DFT results

According to DFT-HSE06, a thin (11-20)-oriented layer of HfTe (approximately 7 Å thick) has a calculated smallest direct gap of 0.267 eV.

According to rVV10, neutral antisite tantalum on the molybdenum sublattice in TaMoS3Se (#164) (pure-element reservoirs, 36-atom supercell) has a defect formation energy of -0.77 eV.

At the DFT-HSE06 level, VFeCoSn (#216) shows a calculated band gap of 0.00 eV.

According to DFT-r2SCAN, AmCm3(PO4)4 (#8) has an energy of formation of -3.10 eV/atom.

According to r2SCAN+rVV10, Ba2AlSb2 (Ibam) has an interband ε2 (0.5 eV) of 15, an interband ε2 (0.75 eV) of 12, an interband ε2 (1 eV) of 6.1, an interband ε2 (1.25 eV) of 3.6, an interband ε2 (1.5 eV) of 2.5 and an interband ε2 (2 eV) of 5.6.

According to DFT-HSE06, KCo(SO4)2 (#12) has a sizes of the largest moments within atomic spheres (Co) of 3.15 μB.

At the DFT-r2SCAN level, Ti2Pd3Au4 (#12) shows a resistivity times mean free path along worst axis of 30.7 ×10⁻¹⁶ Ω m².

At the DFT-r2SCAN level, MgGa2O4 (#91) shows a calculated band gap of 3.68 eV.

According to r2SCAN+rVV10, Cs3SbSe3 (P213) (remark: without LO-TO splitting) has a top optical phonon of 220 cm-1.

According to DFT-HSE06, glassy Sb21Si16Te56.7Se6.3 (remark: a learned potential made the glass) has a calculated gap without tail states of 1.602 eV.

According to DFT-HSE06, a chromium dopant on a niobium site in R-Nb2O5 (#12) has a zero phonon line (hole capture at charge -1) of 1.95 eV, a relaxation energy (hole capture at charge -1) of 1.01 eV, a mean phonon energy (hole capture at charge -1) of 86 meV, a lower bound on the Huang Rhys factor (hole capture at charge -1) of 11.8, a classical barrier to nonradiative capture (hole capture at charge -1) of 0.22 eV and an emission peak if radiative (hole capture at charge -1) of 0.94 eV.

At the MACE-MPA-0 (machine-learned potential) level, NbWCN (#6) shows a volume of 10.7 Å³/atom.

At the DFT-r2SCAN level, LaIr2Sb2 (#129) shows a shear modulus of 30.8 GPa, a Young's modulus of 86.2 GPa, a Poisson ratio of 0.40, a density of 11.6 g/cm³ and a hydrostatic bulk modulus of 139 GPa.

According to DFT-r2SCAN, TiAl2 (Cmmm) (at 6 GPa) has a lattice constant a of 3.854 Å, a lattice constant b of 11.90 Å, a lattice constant c of 3.926 Å, a density of 3.758 g/cm³, a mean distance to the nearest neighbour of 2.684 Å and a shortest distance from Ti to its first shell of neighbours of 2.681 Å. Measurements on TiAl2 (Cmmm) find a = 3.959, b = 12.094, c = 4.032 Å (diffraction, on the paper's own axes). Measurements on TiAl2 (I41/amd) at ambient pressure find a density of 3.512 g/cm³ (X-ray density).

At the DFT-r2SCAN level, Sc2Pt5Zn (#55) shows a states at the Fermi level of 0.086 per eV per atom.

According to r2SCAN shifted to the HSE06 gap, MgCuH3 (#40) has a calculated onset above band gap of 1.42 eV, an onset of direct absorption at 10 per μm of 4.01 eV, a direct absorption at 589 nm of 0.00 per μm and an efficiency of an ideal solar cell 0.5 μm thick by direct absorption of 1.0 %.

According to r2SCAN+rVV10, monoclinic Lu2WO6(100) covered by monoclinic TiO(001) has a shortest distance across of 1.88 Å and an interface dipole of -0.713 eV.

According to DFT-r2SCAN, MgTa2Ni9 (#123) has a field gradient Vzz (Mg) of 0.01 ×10²¹ V/m², a field gradient Vzz (Ta) of 1.20 ×10²¹ V/m², a field gradient's asymmetry (Ta) of 0.00, a quadrupole coupling size (Ta) of 91.9 MHz and a highest NQR line (Ta) of 19.7 MHz.

At the HSE06 + SOC level, defect chalcopyrite HgGa2Te4 shows a undoped Seebeck coefficient (600 K) of -512 μV/K and a undoped Seebeck coefficient (900 K) of -379 μV/K.

According to DFT-r2SCAN, BaCuIn (Pnma) has a plasma frequency of 1.88 eV, a rms Fermi velocity of 4.29 ×10⁵ m/s, a resistivity times mean free path of 65.0 ×10⁻¹⁶ Ω m², a lowest plasma frequency of 1.84 eV, a highest plasma frequency of 1.91 eV and a resistivity times mean free path along best axis of 63.5 ×10⁻¹⁶ Ω m².

According to r2SCAN+rVV10, KAgMg2Cl6 (#15) has a mean Bader basin volume (K) of 20.5 Å³, a mean Bader basin volume (Ag) of 24.6 Å³, a mean Bader basin volume (Mg) of 6.1 Å³ and a mean Bader basin volume (Cl) of 36.1 Å³.

At the r2SCAN+rVV10 with HSE06 band edges level, a chromium dopant on an indium site in CdIn4As4Se (#160) (Wyckoff position 3a at (0, 0, 0.4), chemical potentials most favourable to the defect) shows a formation energy with Fermi level in mid gap of 1.40 eV.

At the SevenNet-0 (machine-learned potential) level, TiVC (#166) shows a volume of 12.2 Å³/atom.

At the DFT-r2SCAN level, BaSr2Ti2O7 (#139) shows an energy above hull of 3 meV/atom, a cohesive energy of 6.28 eV/atom and a density of 5.41 g/cm³.

At the r2SCAN+rVV10 level, glassy Ge15Te85 (remark: a learned potential made the glass) shows a density of 5.548 g/cm³, a Young's modulus of 19.242 GPa, a mean coordination of 2.437, a mean bond length of 2.746 Å and a formation energy of 0.093 eV/atom.

At the DFT-r2SCAN level, L11 PtCu (#166) (temp. 600 K) (remark: metallic, and in good metals electrons carry most of the heat; by r2SCAN, their part is 220 W/(m K) at 300 K; the lattice part leaves out scattering by electrons, so may be too high) shows a lattice thermal conductivity of 2.8 W/(m K), an isotopically pure lattice thermal conductivity of 2.8 W/(m K), a lattice thermal conductivity in 100 nm grains of 2.4 W/(m K), a lattice thermal diffusivity of 0.92 mm²/s, an isochoric heat capacity of 3.01 MJ/(m³ K) and a heat capacity weighted anharmonic linewidth percent of frequency of 6.4.

According to DFT-r2SCAN, B4NPAs2 (Pm) has a mean distance from the B site to its first shell of neighbours of 1.842 Å.

At the r2SCAN+rVV10 level, NaSrTeF (#129) shows a density of 4.38 g/cm³ and a cohesive energy of 4.09 eV/atom.

According to LDA (VWN), PtCu3 (Pm-3m) (at 3 GPa) has a density of states within about 0.2 eV of the Fermi level of 0.489 states/eV per atom.

At the optB88-vdW level, an indium dopant on a selenium site in plumboselite (Pb3SeO5) (1 in every 4 substituted) (remark: doubtful: it includes the strain energy of another functional's geometry) shows a substitution energy of 0.59 eV.

According to DFT-r2SCAN, glassy 51.5Al2O3-30.3TiO2-18.2SiO2 (mol%) (remark: a learned potential made the glass) has a static dielectric constant of 11.157.

At the r2SCAN+rVV10 level, C6H15Cl2N (#2) shows a nearest neighbours (H–N) of 1.06 Å, a nearest neighbours (C–H) of 1.09 Å, a nearest neighbours (C–Cl) of 1.80 Å and a nearest neighbours (H–Cl) of 2.01 Å.